DFT results

formula & symmetry & case & expt. & functional & calculated E_gap [eV] \\
\hline
tetragonal Cu6TiNbSe8 & No. 111 & - & - & HSE & 0.00 \\
cubic CuAt & No. 216 & - & - & HSE & 1.32 \\
Y2CuSe & R-3m & - & - & r²SCAN & 0.00 \\
monoclinic Y2Si3N6 & No. 12 & - & - & PBE0 & 4.05 \\
tetragonal ordered Hg0.2Cd0.8Se & No. 82 & - & - & GGA-PBEsol & 0.17 \\
orthorhombic CaB2S4 & No. 66 & - & - & GGA-PBEsol & 2.08 \\
triclinic Li3Co(BO3)2 & No. 2 & - & - & HSE & 3.08 \\
tetragonal BaMgZrSe4 & No. 125 & +1.6% equibiaxial strain in (001) & - & HSE & 3.38 \\
scheelite-type KReO4 & - & - & - & HSE & 5.67 \\
Ti2(PO4)2(SO4) & Cc & - & - & HSE & 4.38 \\
trigonal AuGaSSe & No. 156 & - & - & HSE06+D3(BJ) & 0.00 \\
monoclinic Cu2GeS3 & Cc & - & band gap 1.59 eV (exciton photoluminescence) & HSE & 1.20 \\
SrLaBi3Nb2O11Te & P21 & - & - & r²SCANh & 0.75 \\
trigonal ZrCo2Sb2 & No. 164 & under 6 GPa & - & HSE & 0.00 \\
HfCoZn & Cmcm & +1.5% uniaxial strain along [100], other dimensions held & - & HSE12s+SOC & 0.00 \\
monoclinic Ba3Np2VO9 & No. 9 & - & - & r²SCAN+U & 1.07 \\